Computed values

HSE06 predicts that Pb$_2$Ga$_2$S$_5$ (Pbca) has a calculated band gap of 2.54 eV.
HSE06 predicts that NaTc$_2$Br$_8$ (P-1) has a calculated band gap of 1.17 eV.
r2SCAN predicts that SrMnRuP$_2$ (I-4m2) has a calculated band gap of 0.00 eV.
r2SCAN predicts that nickel titanium (Cmmm) (spin-paired calculation) has a calculated band gap of 0.00 eV. In experiments on TiNi (austenite, Pm-3m), the band gap is 0 eV (metallic, no gap).
r2SCAN predicts that LaMgPt2Ga (I-4m2) has a calculated band gap of 0.00 eV.
HSE06 predicts that Ni$_3$Te$_2$Se$_4$ (C2/m) has a calculated band gap of 0.00 eV.
AM05 gives V$_6$Mo$_3$MnCr$_2$ (Cmmm) (+2.4% strain along [010], no Poisson relaxation) a calculated band gap of 0.00 eV.
PBEsol gives KRbLaYTe$_4$ (P2/m) ((001)-plane biaxial strain: +0.8%) a calculated band gap of 1.39 eV.
r2SCAN+rVV10 predicts that C$_9$H$_{11}$NO$_4$S (P2$_1$) has a calculated band gap of 4.33 eV.
HSE06 gives ScI3 (R-3) a calculated band gap of 3.04 eV.
HSE06 predicts that Ir2NiSi (I4/mcm) has a calculated band gap of 0.00 eV.
HSE06 gives Nb2CdHgO7 (No. 46) a calculated band gap of 2.72 eV.
HSE06 gives ordered LaTe$_{0.5}$S$_{0.5}$ (P6$_3$/mmc) a calculated band gap of 0.00 eV.
HSE06 predicts that Ni$_6$In$_5$Sn (R32) (applied [0001]–[1-100] shear of +2.25%) has a calculated band gap of 0.00 eV.
HSE06 predicts that Hf$_2$ON$_2$ (P1) has a calculated band gap of 3.16 eV.
GW (G₀W₀@HSE06) predicts that Ba$_2$ScTaO$_6$ (I4/mmm) (fixed Ba$_2$YTaO$_6$ cell) has a calculated band gap of 5.07 eV. When unstrained Ba2ScTaO6 (Fm-3m) is measured, the band gap is 4.66 eV (powder, diffuse reflectance).